- trimanganese silicide (Mn3Si) (Fm-3m): r²SCAN (remark: doubtful: the run may have ended in a false, metastable or unconverged electronic or spin state) volume 10.8 A^3/atom; vs experiment: volume 11.67 Å³/atom (diffraction)
- CaNiZn (P63/mmc): r²SCAN Ca-site Vzz -1.70 ×10²¹ V/m², EFG asymmetry parameter η at the Ca site 0.00, size of the Ca NMR quadrupolar coupling CQ 1.68 MHz, highest NQR transition frequency for Ca 0.359 MHz, Ni-site Vzz 1.17 ×10²¹ V/m², EFG asymmetry parameter η at the Ni site 0.00
- Fm-3m Ir2P(100) on P4/mbm Mo3B2(100): r2SCAN+rVV10 interfacial work of separation 5.87 J/m^2, closest atomic contact across the interface 2.10 angstrom, Φ(Ir2P) − Φ(Mo3B2) 0.600 eV
- SrAgGe (P-6m2): r²SCAN imaginary part of the interband dielectric function at 3 eV 6.3, imaginary part of the interband dielectric function at 5 eV 5.0
- intermetallic MgPd12Au3 (P4/mmm): r²SCAN size of the spin moment per palladium atom with spin-orbit interaction included 0.06 μ_B, net spin magnetic moment including spin–orbit interaction 0.67 μB per formula unit
- BaPbTeO6 (P312), (0001) surface: r²SCAN (remark: perhaps lowered by a distortion) surface formation energy 1.47 J/m^2
- intermetallic Zr2V3Mn (R-3m): GGA-PBEsol elastic tensor component C33 233.7 GPa, elastic tensor component C44 38.25 GPa, ν_VRH 0.385, speed of sound (longitudinal, polycrystalline) 5.665 km/s, transverse elastic wave velocity in the polycrystal 2.452 km/s, Debye temperature from elastic constants 331.4 K
- Fe2Co2Si (R-3m), on the lattice of Fe2Co2Al: HSE calculated VBM–CBM gap 0.00 eV
- RhPt7 (Fm-3m): r²SCAN average QTAIM atomic volume of Rh 13.6 Å^3, average QTAIM atomic volume of Pt 15.4 Å^3
- intermetallic ZrNi5Al4 (P4/mmm): r²SCAN plasma frequency 6.03 eV, rms band velocity at the Fermi level 5.56 ×10⁵ m/s, figure of merit ρ0λ 8.07 ×10⁻¹⁶ Ω m², ħω_p,min 4.68 eV, maximum plasma frequency 6.61 eV, figure of merit ρλ along the optimal transport axis 6.86 ×10⁻¹⁶ Ω m²
- LaAuS2 (Pc): r2SCAN+rVV10 shifted to the HSE06 gap RI at 589 nm (almost normal to the bc plane) 2.49, refractive index nb at 589 nm 2.52, refractive index at 9° from [001] at a wavelength of 589 nm 2.74
- intermetallic Mg3Pt2Al (Fd-3m): r²SCAN small-sphere absorption in water over the 400–700 nm range 18 μm²/μm³, small-sphere absorption in water over the 700–1350 nm range 6.0 μm²/μm³
- Se2 Te1 Zn3 (Cc), Te_Se defect, site 4a at 0.39 0.25 0.63, in the growth that favours it most: r2SCAN+rVV10 with HSE06 band edges formation energy for EF in the middle of the band gap 0.00 eV
- CaP (P-62m), neutral Ca vacancy, site 3g at 0.64 0 0.5, Ca-rich: r²SCAN E_f 4.10 eV
- intermetallic FeNi2Co2Pt4 (Cm): PET-OMat-S (machine-learned potential) ΔEf -0.12 eV/atom
- α-NbO2 (I41/a), (100) surface, ending in O over O and Nb: r²SCAN vacuum work function 3.84 eV
- iodine monobromide (IBr) (P2_1/c), at 2 GPa: r2SCAN+D3(BJ) (remark: doubtful: it relaxed to a cell whose proportions differ from the given one's by over 8%) calculated VBM–CBM gap 1.72 eV
- Na1 Pu1 Se1 Te1 (R3m): r2SCAN+rVV10 average QTAIM atomic volume of Na 9.9 Å^3, average QTAIM atomic volume of Pu 22.4 Å^3, average QTAIM atomic volume of Te 46.1 Å^3, average QTAIM atomic volume of Se 38.6 Å^3
- Al2 Ga1 N5 Si1 Zn1(001) slab (P2_1): r²SCAN surface formation energy 2.09 J/m^2
- manganese vanadium telluride (MnVTe3) (P2_1/m): r2SCAN+rVV10 m(Mn) 4.01 μ_B, m(V) 2.18 μ_B
- intermetallic HoAu3 (Pmmn): r²SCAN ρλ along the worst axis 20.3 ×10⁻¹⁶ Ω m²
- intermetallic Y5Cu4Al (P4/mmm): r²SCAN plasma frequency 3.87 eV, rms band velocity at the Fermi level 4.32 ×10⁵ m/s, figure of merit ρ0λ 15.7 ×10⁻¹⁶ Ω m², ħω_p,min 3.12 eV, maximum plasma frequency 4.19 eV, figure of merit ρλ along the optimal transport axis 13.6 ×10⁻¹⁶ Ω m²
- Cr1 F2 S6 (C2/m): r2SCAN+rVV10 exfoliation energy (E_exf) 22.0 meV/Å², exfoliation energy 77 meV atom⁻¹, ionisation energy I of the free-standing layer 4.83 eV, electron affinity (EA) of a single layer 3.93 eV
- intermetallic W2CoPt8 (C2/m): r²SCAN DOS(EF) (with SOC) 0.73 per eV per atom, cohesive energy per atom with spin-orbit coupling (SOC) 5.72 eV/atom